Task: estimate the r2SCAN meta-GGA result for HfAu (space group P4/nmm).
Answer: a-axis resistivity at 300 K 13 μΩ cm and ρ (I ∥ c) at 300 K 26 μΩ cm

Q: What does r2SCAN meta-GGA give for Ti8C5 (space group R-3m)?
A: The a-axis resistivity at 300 K is 41 μΩ cm and the ρ (I ∥ c) at 300 K is 50 μΩ cm.

Task: estimate the r2SCAN meta-GGA result for Al8Si (space group I4/mmm).
Answer: a-axis resistivity at 300 K 4.3 μΩ cm and ρ (I ∥ c) at 300 K 4.5 μΩ cm

Q: What does r2SCAN meta-GGA give for epsilon-Cu3Sn (space group Pmmn)?
A: The a-axis resistivity at 300 K is 5.5 μΩ cm, the ρb(300 K) is 6.3 μΩ cm and the ρ (I ∥ c) at 300 K is 7.1 μΩ cm.
When Cu3Sn (Cmcm) is measured, the resistivity is 8.93 μΩ cm (polycrystal, 295 K, van der Pauw). When Cu3Sn (phase not stated) is measured, the resistivity is 8.93 μΩ cm (298 K).

Q: What does PBEsol + SOC give for Ca2Pt3Zn (space group R-3m)?
A: The a-axis resistivity at 300 K is 24 μΩ cm and the ρ (I ∥ c) at 300 K is 12 μΩ cm.

Q: What does r2SCAN meta-GGA give for Nb4AlC3 MAX phase?
A: The a-axis resistivity at 300 K is 34 μΩ cm and the ρ (I ∥ c) at 300 K is 84 μΩ cm.
Experiment gives it a resistivity of 120 μΩ cm (ceramic, in the basal plane, 298 K, highly oriented (textured) sample) and a resistivity of 200 μΩ cm (ceramic, along c, 298 K, highly oriented (textured) sample).

Task: estimate the PBEsol + SOC result for Ti2MnPt (space group P4/mmm).
Answer: a-axis resistivity at 300 K 33 μΩ cm and ρ (I ∥ c) at 300 K 48 μΩ cm